## hexagonal CaMgNi (P6̄2m)
DFT (r2SCAN) results
occupation n_3d per Ni atom: 9.2
occupied Ni 3d band centre relative to EF: -1.30 eV

## rhombohedral KRuO₃ (R3̄)
optB86b-vdW results
remark: doubtful: the average over energy may be far from the value at the Fermi level itself, and can even change the other way
mean density of states in a window of roughly ±0.2 eV centred on EF: 0.492 states/eV per atom

## tetragonal NaTlZn₂F₆ (P4/mmm)
DFT (r2SCAN) results
energy above the convex hull: 36 meV atom⁻¹
cohesive energy per atom: 3.66 eV per atom
mass density: 5.92 g/cm³
heat of formation with spin-orbit effects included: -2.503 eV per atom

## tetragonal Hf₄CoPd (P4/mmm)
DFT (PBEsol) results
remark: without LO-TO splitting
maximum zone-center phonon frequency (no LO-TO splitting): 174 1/cm

## (112̄0) rhombohedral potassium niobate surface (R3̄), 10.9 Å thick
hybrid DFT (HSE06) results
calculated bandgap energy: 5.52 eV

## ε-NiIn (P6/mmm)
DFT (r2SCAN) results
formation enthalpy: -0.22 eV per atom
experimental value: formation enthalpy -47.35 kJ/mol (298.15 K, experimental value quoted from Schmid)

## CaLa3Ir2 (Ibam)
DFT (r2SCAN) results
elastic constant C11: 109 GPa
elastic constant C12: 34.8 GPa
elastic constant C13: 38.7 GPa
elastic constant C22: 115 GPa
elastic constant C23: 40.0 GPa
elastic constant C33: 105 GPa

## Y3Sc7Pt4 (C2/m)
DFT (r2SCAN) results
density of states at the Fermi level with spin-orbit coupling: 1.10 per eV per atom
cohesive energy per atom with spin-orbit coupling (SOC): 5.18 eV per atom